[measured] K4CdCl6 (R-3c, hexagonal axes, 66 atoms per cell, diffraction): cell volume V = 1860 Å³, or 28.19 Å³ per atom
[measured] PtO2 (P-3m1, Z = 1, powder): cell volume V = 34.62 Å³, or 11.54 Å³ per atom
[measured] RbYSe2O6 (Pnma, Z = 4, 298 K, diffraction): cell volume V = 693.3 Å³, or 17.33 Å³ per atom
[measured] Be3Fe4Si3SO12 (P-43n, Z = 2, diffraction): cell volume V = 555 Å³, or 12.07 Å³ per atom
[measured] FeSi2 (tetragonal, P4/mmm, 3 atoms per cell): cell volume V = 37.15 Å³, or 12.38 Å³ per atom
[measured] Ge (γ, tP12, P41212, 12 atoms per cell, metastable, decompressed from β-Ge): cell volume V = 245.5 Å³, or 20.45 Å³ per atom
[measured] Ba3Ta6Si4O26 (P-62m, 39 atoms per cell, diffraction): cell volume V = 542.6 Å³, or 13.91 Å³ per atom
[measured] Mg3SiO4F2 (Pnma, Z = 4, 296 K, diffraction): cell volume V = 415.1 Å³, or 10.38 Å³ per atom